First-principles data

Within r2SCAN+rVV10, Ti6O11(OH)2 [C2/m] is found to have a net spin moment of 0.0 μ_B/atom.
Fe5O12Y3 garnet was studied in r2SCAN+U, where its mass density equals 5.15 g/cm3 and its energy relative to competing phases equals -4 meV/atom. In the lab, Fe5O12Y3 (Ia-3d) shows a density of 5.169 g/cm³ (garnet, theoretical density from lattice constant).
rhombohedral COY2 [No. 166] was studied in DFT-r2SCAN, where its net spin moment equals 0.0 μ_B/atom.
Within DFT-r2SCAN, Heusler InMnPd2 is found to have a maximum local magnetic moment of 4.22 Bohr magnetons, a μ_0M of 0.80 T and an absolute value of the spin polarization at E_F of 18 %. Measurements on it find an ordered moment of 4.3 μB (powder, for Mn, neutron diffraction).
hexagonal AuIn2Sn [No. 187] was studied in vdW-DF-cx, where its atomic volume equals 24 Å³/atom.
Within DFT-PBE, cubic AlCMn3 [No. 221] is found to have an atomic volume of 11 Å³/atom.
Within DFT-PBEsol, cubic Mg3Ru2 [No. 213] is found to have a mean linear thermal expansion coefficient at room temperature (full QHA, PBEsol) of 11.4 ppm/K and a degree of compensation of positive thermal expansion by NTE modes at room temperature, calculated with PBEsol of 0.0 %.
Within DFT-r2SCAN, cubic H6IrKSr [No. 216] is found to have a calculated lowest direct bandgap of 3.59 eV.
Within DFT-r2SCAN, orthorhombic GdKSiTe4 [No. 62] is found to have an atomic volume of 38 Å³/atom.
L12 AuCu3 [No. 221] (at 4 gigapascals) was studied in EAM (force field), where its atomic volume equals 13 Å³/atom. Experimentally, AuCu3 (Pm-3m) at ambient pressure has a volume of 13.08 Å³/atom (diffraction).
cubic F6MgNb was studied in DFT-r2SCAN, where its atomic volume equals 16 Å³/atom.
ZrLi [Pm-3m] (on the lattice of ZrRu) was studied in DFT-r2SCAN, where its D(E) averaged from about 0.2 eV below to about 0.2 eV above E_F equals 0.893 states/eV per atom, its average Fermi velocity equals 3.675 10⁵ m/s, its direction-averaged Drude plasma frequency equals 4.648 eV and its product of resistivity and electron mean free path, averaged over directions equals 9.730 10⁻¹⁶ Ω m².
Within RPBE, tetragonal ordered Cd0.5Zn0.5S [No. 115] (ε_biax = -1.2% in the (001) plane) is found to have an atomic volume of 24 Å³/atom.
Within DFT-PBE, CdO [Fm-3m] (remark: doubtful) is found to have a D(E) averaged from about 0.2 eV below to about 0.2 eV above E_F of 0.041 states/eV per atom.
Within r2SCAN+rVV10, an upper bound, Fe3CrO4(OH)4 [R3m] is found to have a ferroelectric double-well depth of 22.5 meV/atom and an energy barrier for polarization reversal of 22.5 meV/atom.
Within DFT-PBEsol, cubic BeTe [No. 216] is found to have a bulk modulus B of 61 GPa. Experimentally, it has a bulk modulus of 66.8 GPa (zinc blende (B3), powder, 300 K).